Simulation summary

YAgHg2F8 (space group #119) by DFT (r2SCAN) -> average volume per atom 14 Å3/atom
BaTiSe3 (space group P4mm) by DFT (PBEsol) -> near-Fermi-level density of states (DOS, window half-width ≈ 0.2 eV) 0.285 states/eV per atom
SrBiSbO6 (space group P-31c), at 600 K by DFT (r2SCAN) -> 50% quantile of the κ_L-weighted phonon frequency distribution 57 cm^-1, 90% quantile of the κ_L-weighted phonon frequency distribution 146 cm^-1
HgGeS (space group #156), holes by HSE06+SOC -> Seebeck coefficient (1e+18 cm⁻³ doping, 300 K) 619 μV/K, Seebeck coefficient (1e+19 cm⁻³ doping, 300 K) 421 μV/K, Seebeck coefficient (1e+20 cm⁻³ doping, 300 K) 226 μV/K, Seebeck coefficient (1e+21 cm⁻³ doping, 300 K) 67 μV/K
AgCoS2 (space group P63/mmc) by DFT (r2SCAN) -> conduction-band effective mass parallel to the ab plane 0.51 m_e, effective electron mass in the c direction 0.40 m_e
W2Ir3Zn (space group #123) by DFT (PBEsol) -> lowest zone-centre optic mode frequency (negative when imaginary) 75.31 cm^-1, basal-plane resistivity due to electron-phonon scattering at 300 K 8.310 μΩ cm, phonon contribution to the c-axis resistivity at 300 K 12.16 μΩ cm, EPC constant λ 0.338, conduction-electron mean free path at 300 K 11.76 nm
Cu2CdSiS4 (space group #31), H_i defect by hybrid DFT (HSE06) -> trap level E_t − E_v (+/-) 1.25 eV, trap depth E_c − E_t (+/-) 1.09 eV
Cs2LiScCl6 (space group #164) by DFT (r2SCAN) -> average volume per atom 29 Å3/atom; vs expt.: Cs2LiScCl6 (R-3m): volume = 27.66 Å³/atom (diffraction)
Ag2PuO4 (space group P2/m) by hybrid DFT (HSE06) -> calculated smallest direct gap 1.83 eV
Cs2AgSbCl6 double perovskite (space group #225) by r2SCAN+rVV10 -> ω_max 279 cm^-1, first moment of the normalized phonon density of states 103 cm^-1, first-moment Debye temperature 197 K, maximum phonon gap 19 cm^-1, phonon zero-point energy E_ZP 19.1 meV per atom, mass-specific isochoric heat capacity at 298 K 0.342 J g⁻¹ K⁻¹
Sr2IrInO6 (space group #12), +1.5% equibiaxial strain in (001) by DFT (PBEsol) -> near-Fermi-level density of states (DOS, window half-width ≈ 0.2 eV) 0.493 states/eV per atom, spin polarization near E_F -78.31 %, maximum atom-resolved spin moment 1.083 μ_B, total energy per atom referenced to zero strain 3.341 meV per atom, average in-plane stress (tensile positive) 2.860 GPa
vertical PtTeS/PtSe2 heterostructure of monolayers by r2SCAN+rVV10 -> interlayer binding energy 15.9 meV/Å^2, van der Waals gap 3.24 angstrom, interface dipole 0.253 eV
P21 HfZrO4(10-2) on P4/mmm TiAl(101) by r2SCAN+rVV10 (remark: an idealized interface; this method failed its lab check) -> reciprocal of the frozen-ion interface capacitance per unit area -1.2 m²/F, frozen-ion interfacial contribution to the equivalent oxide thickness -0.4 angstrom
SrAgZnSn2 (space group #119) by DFT (r2SCAN) -> crystal density 6.59 g/cc
dolomite-type BaSn(BO3)2, holes by r2SCAN+SOC (remark: The holes are so heavy that they may hop rather than move in bands, which the calculation assumes) -> (S²σ/τ)_max at T = 300 K 20 ×10¹⁰ W/(m K² s), (S²σ/τ)_max at T = 600 K 19 ×10¹⁰ W/(m K² s), (S²σ/τ)_max at T = 900 K 18 ×10¹⁰ W/(m K² s)
Y3Zr3TaN8 (space group #166), neutral Y_Zr defect, 30-atom simulation cell, with respect to the elemental phases by r2SCAN+rVV10 -> E_form 0.4 eV
ErNiSn (space group #62) by r2SCAN with the coupling to phonons -> electronic heat capacity coefficient γ_el (r2SCAN functional) 5.00 mJ/(mol K²)
TaNbMoAl9 (space group #42), Pb_Al defect (next to 8 Al, 2 Mo and 2 Nb), 1/27 substitution by r2SCAN+SOC -> near-Fermi-level density of states (DOS, window half-width ≈ 0.4 eV) 0.337 states/eV per atom
InAlAs2 (space group R3m), electrons by HSE06+SOC -> Seebeck coefficient (1e+18 cm⁻³ doping, 300 K) -188 μV/K, Seebeck coefficient (1e+19 cm⁻³ doping, 300 K) -60 μV/K, Seebeck coefficient (1e+20 cm⁻³ doping, 300 K) -60 μV/K
LaFe2Al3 (space group #191) by DFT (r2SCAN) -> density of electronic states at ε_F 0.59 per eV per atom
RuB3 (space group #139) by DFT (r2SCAN) -> crystal density 6.32 g/cc, energy relative to the most stable decomposition products 312 meV per atom, atomisation energy per atom 6.14 eV/atom, electronic DOS g(E_F) 0.17 per eV per atom
BaCaZnSb2 (space group #36) by HSE06+SOC -> electrical conductivity per relaxation time σ/τ of the undoped material at 300 K 0.0011 ×10¹⁸ per Ω m s, electrical conductivity per relaxation time σ/τ of the undoped material at 600 K 0.098 ×10¹⁸ per Ω m s, electrical conductivity per relaxation time σ/τ of the undoped material at 900 K 0.57 ×10¹⁸ per Ω m s
Mg2ZnO3 (space group #36), N_O defect, at (0, 0.33, 0.89), Wyckoff 4a by r2SCAN with HSE06 band edges -> zero-phonon line for hole capture in charge state -1 2.58 eV, lattice relaxation energy for hole capture by the -1 charge state 0.76 eV, average phonon energy for hole capture in charge state -1 61 meV, lower-bound estimate of the Huang–Rhys parameter S for hole trapping in charge state -1 12.5, classical NMP hole-capture barrier (initial charge state -1) 1.09 eV, peak emission energy E_em for hole capture at charge -1 (if radiative) 1.82 eV
SmAuAl (space group #62) by DFT (r2SCAN) -> C11 158 GPa, C12 52.8 GPa, C13 67.0 GPa, C22 165 GPa, C23 78.8 GPa, C33 136 GPa
Zr2S (space group #164) by HSE12s -> average volume per atom 20 Å3/atom
La6PtAg5(001) surface (space group #65), outermost layer 3 Ag, subsurface 3 La by DFT (r2SCAN) -> WF 3.9 eV
Bi2Fe2O5 (space group P-3) by r2SCAN+U+rVV10 -> largest local moment 4.00 μ_B, magnetisation μ_0M 0.00 T, Fermi-level spin polarization magnitude 1 %, magnetic energy difference ΔE = E_other − E_FM (lowest-energy other order) -178 meV per magnetic atom
Na2CrBr4 (space group #12) by hybrid DFT (HSE06) -> calculated band gap 3.1 eV
YNi4Sn12 (space group Im-3) by DFT (r2SCAN) -> intraband plasma frequency 3.23 eV, root mean square (RMS) electron velocity on the Fermi surface 5.29 ×10⁵ m/s, bulk resistivity × electron mean free path 26.2 ×10⁻¹⁶ Ω m²
La8P3OS4 (space group #166) by r2SCAN+rVV10 -> intraband plasma frequency 3.53 eV, root mean square (RMS) electron velocity on the Fermi surface 5.38 ×10⁵ m/s, bulk resistivity × electron mean free path 22.6 ×10⁻¹⁶ Ω m², minimum plasma energy ħω_p 3.32 eV, max. plasma freq. 3.63 eV, ρ × λ (best axis) 21.8 ×10⁻¹⁶ Ω m²
monoclinic HfO2 (space group P21/c), Al on Hf's site next to Ti on Hf's site by hybrid DFT (HSE06) -> trap level E_t − E_v (0/-) 0.87 eV, trap depth E_c − E_t (0/-) 4.82 eV, trap level E_t − E_v (-/2-) 3.99 eV, trap depth E_c − E_t (-/2-) 1.70 eV, trap level E_t − E_v (2-/3-) 5.38 eV, trap depth E_c − E_t (2-/3-) 0.30 eV
NiAs-type MgTe, F_Te defect by hybrid DFT (HSE06) -> trap level E_t − E_v (+/0) 1.50 eV, trap depth E_c − E_t (+/0) 0.01 eV